DFT results

cubic MgLaCu2 (space group No. 225); r2SCAN; E_form -0.1 eV per atom
monoclinic C10H10Cl2N2Pd (space group No. 15); r²SCAN+rVV10; energy above the convex hull 236 meV atom⁻¹; cohesive energy 4.81 eV per atom; mass density 2.02 g/cm³
tetragonal HfPt9Ga2 (space group No. 123); r2SCAN; nearest-neighbour Pt–Ga distance 2.73 angstrom; closest Pt–Pt contact distance 2.77 angstrom; nearest-neighbour Hf–Pt distance 2.79 angstrom
orthorhombic Ce2YTiN5 (space group No. 36); r2SCAN; E_form -1.6 eV per atom
rhombohedral ZrOHI (space group No. 166), constrained to the ThOHI lattice; HSE06+D3(BJ); calculated minimum direct band gap 3.445 eV
orthorhombic BeSnAsP (space group No. 24), hole trapped by its own lattice distortion; r2SCAN (remark: no self-trapped carrier was found); self-trapping energy 0.00 eV
amorphous Co70Si13B12P5; r2SCAN (remark: a learned potential made the glass); ρ 7.74 g/cm³
Cs3Rb2NpS6 (space group C2/m); r²SCAN+rVV10; valence-band hole effective mass at an angle of 15° to the reciprocal axis c* 3.1 m_e; effective mass of holes at 15° to the a-axis 5.0 m_e; mh* (∥ b) 12 m_e
tetragonal Th5Sc3 (space group No. 123); r2SCAN; nearest-neighbour Th–Sc distance 3.40 angstrom
hexagonal Sc3Zr3MnBi2 (space group No. 189); r2SCAN; scandium electric field gradient (Vzz) -3.24 ×10²¹ V/m²; asymmetry parameter of the electric field gradient at Sc 0.43; magnitude of the Sc quadrupole coupling constant 17.2 MHz; highest nuclear quadrupole resonance frequency of scandium 3.62 MHz; zirconium electric field gradient (Vzz) 2.23 ×10²¹ V/m²; asymmetry parameter of the electric field gradient at Zr 0.94
tetragonal NaAlH4; r2SCAN; electron polaron coupling constant α 2.24; electron polaron binding energy Ep 186 meV; electron polaron effective mass 0.91 m_e; Fröhlich electron-phonon coupling parameter for holes 5.53; mean longitudinal optical phonon energy 80 meV
monoclinic Mn2VSe4 (space group No. 12); r2SCAN; net magnetic moment μ 1.6 μB/atom
monoclinic Na2AgPaCl8 (space group No. 10); r²SCAN+SOC; VB spin splitting 0.00 meV; valence-band spin-splitting coefficient α 0.00 eV Å; conduction-band spin splitting 0.00 meV; spin-splitting coefficient αCB 0.00 eV Å
LaAgBr4 (space group C2/m); r²SCAN+rVV10; electron effective mass m* (in-plane) 2.8 m_e; electron DOS mass mde 4.6 m_e; effective density of states in the conduction band at 300 K 2.5e+20 per cm³; spacing of the two lowest CBs 0.26 eV; effective hole mass 1.4 m_e; intralayer hole effective mass 1.1 m_e
La6AuSe5 (space group C2/m); r²SCAN+rVV10; C_abs/V of a small sphere in water (400–700 nm) 28 μm²/μm³; C_abs/V of a small sphere in water (700–1350 nm) 11 μm²/μm³
tetragonal Co2ZnGa (space group No. 123); r2SCAN (remark: With all its spins parallel, the crystal lies 30 meV per spin above this order in r2SCAN, which is far less than in the model. So its spins don't follow the model, and none of these values can be relied on); mean combined spin moment of each Co atom and the polarization it induces 0.96 Bohr magnetons
trigonal KAg3ZnC6N6 (space group No. 149); HSE06; calculated minimum direct band gap 3.864 eV
La3Au4Zn7 (space group C2/m); r2SCAN; G 27.5 GPa; Young's modulus of elasticity 74.7 GPa; Poisson ratio 0.36; mass density 9.83 g/cm³; bulk modulus B 86.5 GPa; AU 0.52
Zn2TiO4 (space group Fd-3m), at 300 K; r2SCAN; upper cut-off frequency enclosing 50% of the integrated spectral thermal conductivity κ(ω) 56 cm-1; upper cut-off frequency enclosing 90% of the integrated spectral thermal conductivity κ(ω) 181 cm-1
V3W3Cr (space group P-1); r2SCAN; V 3d projected DOS at the Fermi level (states/eV per V atom) 0.84; W 5d projected DOS at the Fermi level (states/eV per W atom) 0.34; Cr 3d projected DOS at the Fermi level (states/eV per Cr atom) 0.57
rhombohedral Mg3Rh3Bi (space group No. 166); r2SCAN; ε2^inter(3 eV) 7.2; ε2^inter(5 eV) 7.5
monoclinic C5H5NICl (space group No. 11); HSE06; calculated band gap 3.1 eV
monoclinic C2H12N12O4 (space group No. 15), pressurized to 4 GPa; r²SCAN+D4; average volume per atom 8 A^3/atom; vs measured: C2H12N12O4 (C2/c) at ambient pressure: volume = 9.21 Å³/atom (173 K, diffraction)
rhombohedral BiSb2Te4 (space group No. 166), (0001)-oriented surface, top layer Te, then Sb; r²SCAN+rVV10; WF 4.4 eV
rhombohedral SiO2 (space group No. 148); r2SCAN; E_form -3.0 eV per atom; vs measured: SiO2 (c II, P3121): formation enthalpy = -910.7 kJ/mol (298.15 K, crystalline form stable below 848 K)
monoclinic ZrNbO3N (space group No. 4); HSE06; calculated band gap 3.7 eV
P-3m1 SnSe2(0001) on I41/amd ZrSiO4(100); r²SCAN+rVV10 with HSE06 band edges; ΔEv (SnSe2 relative to ZrSiO4) 2.52 eV; ΔEc (SnSe2 relative to ZrSiO4) -2.70 eV
amorphous germanium-arsenic-antimony-selenium (9 at.% Ge, 5 at.% As, 5 at.% Sb and 81 at.% Se); r²SCAN+rVV10 (remark: a learned potential made the glass); vibrational specific heat (harmonic, T = 100 K) 0.221 J/(g K); vibrational specific heat (harmonic, T = 150 K) 0.260 J/(g K); vibrational specific heat (harmonic, T = 200 K) 0.279 J/(g K); vibrational specific heat (harmonic, T = 250 K) 0.289 J/(g K); vibrational specific heat (harmonic, T = 300 K) 0.295 J/(g K); vibrational specific heat (harmonic, T = 400 K) 0.302 J/(g K)
NdZn(100) (Pm-3m) on top of Cu(100) (Fm-3m), lattice match 3; r²SCAN+rVV10; ideal work of separation (W_sep) 3.27 J/m2; d_min (film–substrate) 2.44 angstrom; interfacial contact potential -0.477 eV
ZrTi2N3 (space group I4/mmm); r2SCAN; DOS near EF (about ±0.2 eV) 0.380 states/eV per atom
rhombohedral Fe4Co8GaGe3 (space group No. 166); r2SCAN; number of 3d electrons per iron atom in filled states 6.6; Fe 3d-band center vs. EF (occupied states) -3.66 eV; number of 3d electrons per cobalt atom in filled states 7.9; Co 3d-band center vs. EF (occupied states) -2.55 eV; number of 4s electrons per gallium atom in filled states 1.3; Ga 4s-band center vs. EF (occupied states) -8.06 eV
bridgmanite (MgSiO3) (space group Pnma), at 600 K; r2SCAN; median phonon mean free path for heat conduction 14 nm; median group velocity of heat-carrying phonons 5.7 km s⁻¹; median relaxation time τ of the heat carriers 2.1 ps